{"formula": "Tm4Nb2O11", "sg": "C2/m", "xc": "DFT-PBE", "formation energy [eV per atom]": -3.26}
{"formula": "hexagonal Ba2Ge5Si3O18", "sg": "P-6", "xc": "r2SCAN+rVV10", "density [g/cm³]": 4.47, "energy above competing phases [meV/atom]": 16, "cohesive energy [eV/atom]": 5.75}
{"formula": "Lu3HfN4", "sg": "Pm-3m", "xc": "DFT (r2SCAN)", "bulk modulus [GPa]": 213}
{"formula": "monoclinic MnRb3O4", "sg": "P21/m", "xc": "DFT-PBE", "volume [Å³ per atom]": 20.9}
{"formula": "kyanite (Al2SiO5)", "sg": "P-1", "xc": "PET-OMAD-S (machine-learned potential)", "volume [Å³ per atom]": 9.3, "lab value": "volume = 9.13 Å³/atom (diffraction)"}
{"formula": "monoclinic RbSbS2", "sg": "C2/c", "xc": "r2SCAN+rVV10", "static dielectric constant": 13.9}
{"formula": "B1 magnesium selenide", "case": "uniaxially strained by +3% along [110]", "xc": "DFT (r2SCAN)", "mean electron effective mass [electron masses]": 0.31}
{"formula": "monoclinic CsLiSO3·2H2O", "sg": "Cm", "xc": "DFT (r2SCAN)", "net magnetic moment [μB per atom]": 0.00}
{"formula": "Ba2LaBiO6", "sg": "R-3", "xc": "HSE06+D3", "theoretical least direct gap [eV]": 4.19, "density [g/cm³]": 7.27, "energy above competing phases [meV/atom]": -79, "lab value": "Ba2LaBiO6 (monoclinic double perovskite, C2/m): optical gap = 1.77 eV (powder, diffuse reflectance)"}
{"formula": "FeAs", "sg": "P63/mmc", "xc": "DFT (r2SCAN)", "formation energy [eV per atom]": -0.06, "lab value": "FeAs (westerveldite, Pnma): formation enthalpy = -0.2255 eV/atom (298.15 K)"}
{"formula": "tetragonal Ga3P2As", "sg": "I-4m2", "xc": "DFT-PBE", "hole mass (harmonic mean over directions) [m_e]": 0.177}
{"formula": "RbKGe2I6", "sg": "P1", "xc": "hybrid DFT (HSE06)", "theoretical band gap [eV]": 2.27}